Formula, Symmetry, Case, Functional, Remark, Result, observed
Mn3B, No. 63, (1 1 2) slab, r2SCAN meta-GGA, -, work function φ 4.34 eV, -
KPbSnBr5, No. 15, -, r2SCAN+rVV10, -, EFG Vzz (K) 1.36 ×10²¹ V/m²; K quadrupolar asymmetry parameter ηQ 0.09; K quadrupolar coupling magnitude 1.98 MHz; highest-frequency K NQR line 0.992 MHz; EFG Vzz (Pb) 14.5 ×10²¹ V/m²; Pb quadrupolar asymmetry parameter ηQ 0.51, -
Sc3Pd5In, No. 193, -, r2SCAN meta-GGA, -, wavelength of the reflectance dip 500 nm; dip reflectivity R_dip 39 %, -
CsLu5Se8, C2/m, -, r2SCAN+rVV10 shifted to the HSE06 gap, -, static index of refraction (electronic only) 2.45; high-frequency dielectric constant 6.01; real part of the complex refractive index at 589 nm 2.62; Δn(λ → ∞) 0.095; refractive-index anisotropy at 589 nm 0.139; direct optical absorption onset E_onset at 1 μm⁻¹ 2.79 eV, -
Nb10O23, No. 12, -, r2SCAN meta-GGA, -, shear modulus 58 GPa; Young's modulus (Y) 156 GPa, -
Ba2SnPbRh2Ge4, No. 38, -, revTPSS, doubtful: it includes the strain energy of another functional's geometry, mixing energy relative to BaSnRhGe2 and BaPbRhGe2 in the I4mm structure -0.899 meV atom⁻¹, -
SrY2F8, C2, -, r2SCAN shifted to the HSE06 gap, -, static index of refraction (electronic only) 1.54; high-frequency dielectric constant 2.37; real part of the complex refractive index at 589 nm 1.55; Δn(λ → ∞) 0.013; refractive-index anisotropy at 589 nm 0.013; Abbe value 100, -
BeF2, No. 137, -, r2SCAN0, -, V/N 9.5 Å³/atom, BeF2 (P6222): volume 12.43 Å³/atom (diffraction)